DFT results

Crystal & Space group & Case & expt. & Functional & Remark & Calculated band gap [eV] \\
\hline
tetragonal BaTb$_2$MgO$_5$ & I4/mcm, #140 & - & - & r²SCAN & 4f levels left out & 4.02 \\
4H-SnS$_2$ & P6$_3$mc, #186 & nanosheet, 3 ML & bulk SnS2 (4-layer polytype, P63mc): band gap 2.22 eV (optical absorption) & HSE06@PBE & - & 2.12 \\